{"formula": "Bi1 Li1 Te2", "sg": "No. 166", "xc": "HSE06", "calculated smallest valence-to-conduction band separation at the same k-point [eV]": 1.63, "mass per unit volume [g/cm3]": 6.67, "energy relative to the most stable decomposition products [meV per atom]": 18}
{"formula": "cubic Cu2O(SeO3)", "xc": "r2SCAN+U", "calculated smallest valence-to-conduction band separation at the same k-point [eV]": 2.11, "experiment": "optical gap = 2.5 eV (roughly, the onset of charge-transfer excitations, at 15 K, by spectroscopic ellipsometry, on a single crystal)"}
{"formula": "Ba4 F4 Fe1 Ga2 S6", "sg": "No. 62", "xc": "HSE06", "calculated smallest valence-to-conduction band separation at the same k-point [eV]": 3.35}
{"formula": "Er2 O4 Se1 Si1", "sg": "No. 57", "xc": "HSE06", "remark": "4f levels left out", "calculated smallest valence-to-conduction band separation at the same k-point [eV]": 3.72}
{"formula": "Au2 O3", "sg": "No. 71", "case": "nonmagnetic calculation", "xc": "r2SCAN", "calculated smallest valence-to-conduction band separation at the same k-point [eV]": 1.35}
{"formula": "Mg1 Rb2 S4 Ti1", "sg": "No. 82", "xc": "HSE06", "calculated smallest valence-to-conduction band separation at the same k-point [eV]": 3.47, "calculated band gap in the presence of spin-orbit coupling [eV]": 3.45}
{"formula": "Li2B2Se5", "sg": "C2/c", "xc": "HSE06", "calculated smallest valence-to-conduction band separation at the same k-point [eV]": 2.71, "calculated band gap in the presence of spin-orbit coupling [eV]": 2.48}
{"formula": "K2UI8", "sg": "C2/m", "xc": "r2SCAN+rVV10", "calculated smallest valence-to-conduction band separation at the same k-point [eV]": 0.92, "calculated band gap in the presence of spin-orbit coupling [eV]": 0.78}